First-principles data

According to r²SCAN, the La-Ni-Al compound LaNiAl2 (Cmcm) has a bulk modulus B0 of 82 GPa.

At the PET-OMAD-S (machine-learned potential) level, the Cu-Ag-Sn compound Cu3AgSn5 (I-4m2) shows a bulk modulus B0 of 73 GPa.

According to r2SCAN+U+rVV10, AgCoF6 (silver cobalt fluoride) (P-1) has a bulk modulus B0 of 38 GPa.

According to GGA-PBEsol, CaAuAs (calcium gold arsenide) (P6_3mc) has a bulk modulus B0 of 65 GPa.

According to r²SCAN, SrNi2AlSi (strontium nickel aluminum silicide) (P4/nmm) has a bulk modulus B0 of 36 GPa.

As measured, Ti3N4 (I-43d) has a bulk modulus of 290 GPa (X-ray P-V equation of state in a diamond anvil cell). At the r²SCAN level, Ti3N4 (C2/m) shows a bulk modulus B0 of 224 GPa.

At the r²SCAN level, the Y-Pd-Pt compound Y4Pd3Pt (Pm) shows a bulk modulus B0 of 94 GPa.

According to r2SCAN+U+rVV10, NiRuCl6 (nickel ruthenium chloride) (R3) has a bulk modulus B0 of 22 GPa.

At the r2SCAN+rVV10 level, Rb3Os2Br9 (rubidium osmium bromide) (P6_3/mmc) shows a bulk modulus B0 of 18 GPa.

According to r²SCAN, the La-Ru compound La7Ru3 (Pnma) has a bulk modulus B0 of 40 GPa.

At the r2SCAN+rVV10 level, O1 Sb2 Y2 (C2/m) shows a bulk modulus B0 of 63 GPa.

At the PET-OMat-S (machine-learned potential) level, the Ca-Ga compound Ca3Ga (P4/mmm) shows a bulk modulus B0 of 24 GPa.

According to r²SCAN, In1 O6 Sc1 Te1 (P312) has a bulk modulus B0 of 165 GPa.

According to r²SCAN, Ba1 F1 P1 Zn1 (P4/nmm) has a bulk modulus B0 of 60 GPa.

Measurements on SrCl2 (Fm-3m) find a bulk modulus of 33.5 GPa (fluorite, single crystal, 300 K, adiabatic, Hill average from single-crystal elastic constants, ultrasonic pulse). At the r2SCAN+D4 level, fluorite-type strontium chloride (Fm-3m) shows a bulk modulus B0 of 39 GPa.

According to PET-OMAD-S (machine-learned potential), the Ta-Al compound Ta3Al5 (Cmmm) has a bulk modulus B0 of 140 GPa.

At the r²SCAN level, Sc6ZnTe2 (scandium zinc telluride) (P-62m) shows a bulk modulus B0 of 74 GPa.

At the PET-OMat-S (machine-learned potential) level, PbAuBiSe3 (P21/m) shows a bulk modulus B0 of 18 GPa.

According to r²SCAN, Sr3Al2As4 (strontium aluminum arsenide) (C2/c) has a bulk modulus B0 of 49 GPa.

According to MACE-MPA-0 (machine-learned potential), P1 Sb1 Si1 Zn1 (Cc) has a bulk modulus B0 of 68 GPa.

At the r2SCAN+rVV10 level, BaSc2Bi2 (I4/mmm) shows a bulk modulus B0 of 40 GPa.

At the r²SCAN level, the Cu-In compound CuIn4 (P4/mmm) shows a bulk modulus B0 of 54 GPa.

Experiment gives CaC2 (CaC2-I, tetragonal, I4/mmm) a bulk modulus of 62 GPa (powder, in situ high-pressure XRD). According to r²SCAN, CaC2-III (C2/m) has a bulk modulus B0 of 59 GPa.

At the r²SCAN level, the Ca-Ti-Ta-Ir compound CaTiTaIr2 (I-4m2) shows a bulk modulus B0 of 153 GPa.